First-principles data

crystal; space group; system; theory; remark; result; expt.
AuNi2Sn2; Pmma; -; PET-OMat-S (machine-learned potential); -; "G_Hill 42.64 GPa; Young's modulus E in the Hill approximation 114.2 GPa; νH 0.339; speed of sound (longitudinal, polycrystalline) 4.033 km/s; aggregate shear-wave velocity VS 1.993 km/s; Debye characteristic temperature from elastic data 258.7 K"; -
Ba2InSbO6; Fm-3m; -; r2SCAN; -; "crystallographic density Dx 7.08 g/cc; formation energy with respect to competing phases -73 meV per atom; E_coh per atom 5.02 eV atom⁻¹"; Ba2InSbO6 (tetragonal): density = 7.33 g/cm³
amorphous Si0.9Y0.1OxNy (N/(N+O) = 0.63); -; -; r²SCAN+rVV10; "a learned potential made the glass; this method failed its lab check; its conductivities tend to be low"; vibrational thermal conductivity at 600 K in the Allen–Feldman model 1.32 W/m-K; -
MgHgTe2; I-42d; -; HSE06; -; "calculated minimum direct band gap 1.63 eV; bandgap calculated with spin–orbit coupling (SOC) 1.35 eV; calculated minimum direct band gap with spin-orbit coupling 1.35 eV"; -
RuSn4Te2; P-3m1; -; PBEsol; -; "crystallographic density Dx 7.43 g/cc; formation energy with respect to competing phases 173 meV per atom; density of states at the Fermi level 0.91 per eV per atom"; -
Ba(OCN)I; Pnma; (101) surface; r2SCAN; -; γ_surf 0.31 J/m²; -
ZrRuSi; Pnma; -1.2% uniaxial strain along [001]; r2SCAN; -; average volume per atom 16.1 Å3/atom; unstrained ZrRuSi (P-62m): volume = 15.78 Å³/atom (diffraction)
Au2InSb; P-6m2; -; r2SCAN; -; "number of 5s electrons per antimony atom in filled states 1.8; centre of gravity of the occupied Sb 5s states with respect to the Fermi energy -9.39 eV; number of 5p electrons per antimony atom in filled states 3.4; centre of gravity of the occupied Sb 5p states with respect to the Fermi energy -3.44 eV"; -
MnZn3; P63/mmc; -; r2SCAN; -; "unscreened Drude ħω_p 7.11 eV; lowest of the three principal unscreened plasma energies 6.97 eV; position of the lowest plasmon resonance 13.88 eV; −ε1/ε2 at 633 nm 0.42; solar absorptance of an opaque sample 33 %; visible transmittance T_vis at a film thickness of 10 nm 31 %"; -
NiPtO3; R-3; at a temperature of 300 K; r²SCAN+U; -; "κph 26 W/m-K; monoisotopic lattice thermal conductivity 27 W/m-K; phonon thermal conductivity for a grain size of 100 nm 12 W/m-K; lattice component of thermal diffusivity 9.1 mm²/s; CV per unit volume 2.89 MJ/(m³ K); anharmonic phonon line width in % of frequency (heat-capacity-weighted average) 0.74"; -
Sc2InAl; Fm-3m; (311) surface; r2SCAN; perhaps lowered by a distortion; γ_surf 1.30 J/m²; -
LaNi2PC; Cmcm; -; PBEsol; -; average volume per atom 13.7 Å3/atom; -